Calculated properties

Crystal, Space group, System, Method, Atomic volume [Å³ per atom], expt.
intermetallic Co2PdNi3, #156, -, PET-OMat-S (machine-learned potential), 11.7, -
ZrSiC2, P3m1, at 10 GPa, DFT-PBEsol, 12.5, -
Zr2Pd7, C2/m, -, EAM (force field), 16.9, -
lithium iron phosphide LiFeP, #129, non-spin-polarized, DFT-r2SCAN, 13.1, -
ordered Sn0.125Ge0.125Si0.75, #111, biaxially strained by +2.4% in the (001) plane, PET-OMAD-S (machine-learned potential), 22.4, -
La2AsTe, #166, biaxially strained by -0.5% in the (11-20) plane, DFT (LDA), 30.0, -
PtGaSi2, Cmce, -, DFT-r2SCAN, 15.8, -
barium zinc antimonide Ba3Zn2Sb4, #12, -, vdW-DF3-opt2, 32.8, -
TlIn2PuI6, R3, -, r²SCAN+rVV10, 45.2, -
GdAl0.875Sc0.125O3, #62, random-alloy phase, DFT-r2SCAN, 10.7, -
intermetallic Nb6Cr, #12, -, DFT-PBEsol, 16.6, -
antimonselite (antimony triselenide), -, biaxially strained by -1% in the (100) plane, HSE06+D3, 27.4, unstrained Sb2Se3 (Pnma): volume 27.09 Å³/atom (diffraction)
intermetallic FrAu3, #12, -, DFT-r2SCAN, 32.0, -
Ag11ScRuO4(PO4)3, P1, -, DFT-r2SCAN, 14.1, -
intermetallic Nb3V3Sn2, #155, -, DFT-r2SCAN, 17.1, -
Ba4Ge3S9Cl2, P63, -, DFT-PBE, 29.4, "volume 27.96 Å³/atom (293 K, diffraction)"